DFT results

In the lab, ZnTe (F-43m) shows a volume of 28.22 Å³/atom (diffraction). zinc telluride (ZnTe) (P4/nmm) was studied in r2SCAN+rVV10, where its volume equals 27.6 Å³/atom. Experiment gives W (Im-3m) a volume of 15.85 Å³/atom (diffraction). Within MACE-MPA-0 (machine-learned potential), wolfram (W) (Fd-3m) is found to have a volume of 16.7 Å³/atom. Within PET-MAD-S 1.6 (machine-learned potential), TaRu3 (Pm-3m) is found to have a volume of 14.6 Å³/atom. As measured, KLiTe (P4/nmm) has a volume of 30.12 Å³/atom (diffraction). Within r2SCAN, KLiTe (P-6m2) is found to have a volume of 31.9 Å³/atom. TiGeO4 (P-421m) was studied in r2SCAN, where its volume equals 9.9 Å³/atom. LaTaTe4 (Cmc21) was studied in SG4 (remark: doubtful: it relaxed to a cell whose proportions differ from the given one's by over 8%), where its volume equals 29.9 Å³/atom. Within LDA, LiScAuAl (F-43m) is found to have a volume of 15.7 Å³/atom. Within LDA, MgCd3Se2Te2 (P3m1) (under an applied pressure of 8 GPa) is found to have a volume of 26.5 Å³/atom. Within LDA, AlTlBiAsTe4 (P2/m) is found to have a volume of 28.8 Å³/atom. Within B3LYP, Zn15Be16GeSe32 (I-4) (spin-restricted) is found to have a volume of 20.8 Å³/atom. IrRh6In (P4/mmm) (uniaxial strain ∥ [001]: +1.5%) was studied in r2SCAN+SOC, where its volume equals 14.6 Å³/atom. Sr2TaZrO6 (R-3) was studied in OFR2, where its volume equals 13.4 Å³/atom. Within r2SCAN, Mg2BeHgTe4 (P-42m) is found to have a volume of 31.1 Å³/atom. Within PBEsol, Hf3Pd2Al3 (P-62m) (-2% uniaxial strain along [1-100]) is found to have a volume of 17.9 Å³/atom. As measured, Ca2Nb2O7 (Fd-3m) has a volume of 12.56 Å³/atom (diffraction). calcium pyroniobate (Ca2Nb2O7) (Fd-3m) was studied in r2SCAN, where its volume equals 12.9 Å³/atom. Within r2SCAN, Li4CrHf3S8 (R-3m) is found to have a volume of 17.3 Å³/atom.